Compound  Space group  System  Theory  Remark  Result  experimental value
tetragonal ScRh3  I4/mmm, tetragonal  -  DFT-r2SCAN  -  cell volume per atom 14.8 Å³/atom  ScRh3 (Pm-3m): volume 14.81 Å³/atom (diffraction)
orthorhombic Au2AgIn  Pmmn, orthorhombic  -  DFT-r2SCAN  -  CIE L* 87; CIELAB red-green coordinate a* 1; CIELAB b* 0.00; chroma (C*ab) 1  -
Cu6As4S9  P1  F on S's site, site 1a at 0.25 0.49 1.01  r2SCAN with HSE06 band edges  further charges may be stable  number of unpaired electrons per defect of charge 0 1; number of unpaired electrons per defect of charge -1 0.00  -
tetragonal B7NP6  I-4m2, tetragonal  +3% biaxial strain in the (001) plane  GFN1-xTB (tight binding)  -  calculated direct gap Eg,dir 1.865 eV  -
Cu3Al5  Fmm2  -  TM  -  average DOS within approximately ±0.2 eV of the Fermi level 0.325 states/eV per atom  -
tetragonal Sr2Rh4ZnGe3  P-4m2, tetragonal  -  DFT-r2SCAN  -  magnitude of e²qQ/h at the Zn site 4.40 MHz; maximum zinc nuclear quadrupole resonance (NQR) frequency 1.32 MHz  -
rhombohedral Sc6TeO12  R-3, rhombohedral  carbon incorporated on the oxygen sublattice, site 18f at 0.03 0.19 0.88  r2SCAN with HSE06 band edges  -  ZPL of the conduction-band-to-defect transition (initial charge state +2) 2.80 eV; relaxation energy for electron capture in charge state +2 1.31 eV; avg. phonon energy (e⁻ capture at q = +2) 95 meV; lower bound on the electron–phonon coupling strength (Huang–Rhys S) for electron capture at defect charge +2 13.9; Eem (radiative e⁻ capture, initial charge +2) 1.49 eV  -
monoclinic AgZn4Ga5  C2/m, monoclinic  -  DFT-r2SCAN  -  ε″ (interband, 3 eV) 11; ε″ (interband, 5 eV) 2.4  -
La6CoRh2  P21/c  -  DFT-r2SCAN  -  ΔEf -0.39 eV/atom  -
rhombohedral KErO2  R-3m, rhombohedral  at 600 K  DFT-r2SCAN  -  upper cut-off frequency enclosing 50% of the integrated spectral thermal conductivity κ(ω) 88 cm-1; upper cut-off frequency enclosing 90% of the integrated spectral thermal conductivity κ(ω) 161 cm-1  -
wurtzite-stannite Cu2HgGeS4  Pmn21  -  DFT-r2SCAN  -  lattice dilation term of the bandgap temperature coefficient at 300 K -0.14 meV/K; thermal-expansion term of the zero-point band-gap renormalisation -26 meV; ΔEg(300 K) from thermal expansion (incl. zero-point) -54 meV  -
β-gallia-structured Al2O3(100)/Au(111) interface  -  -  r2SCAN+rVV10 with HSE06 band edges  -  n-type SBH 3.64 eV  Au on Al2O3 (amorphous): Schottky barrier for electrons 4.1 eV (ALD film on (100) Si, not crystallized, internal photoemission)
Ag2ZnGeSe4  I-4  Se vacancy  DD-RSH-CAM  further charges may be stable  (0/+2) transition level above the valence band 0.63 eV; (0/+2) transition level below the conduction band 1.04 eV  -
hexagonal KLuO2  P63/mmc, hexagonal  -  AM05  without LO-TO splitting  highest-frequency Γ mode without LO–TO splitting 495 cm-1  -
orthorhombic TaNiP2(1 0 2) surface  Pnma, orthorhombic  no spin  DFT-r2SCAN  -  work function φ 4.87 eV  -
orthorhombic indium(II) sulfide  -  -  r2SCAN+rVV10  -  cell volume per atom 23.7 Å³/atom  volume 23.29 Å³/atom (diffraction)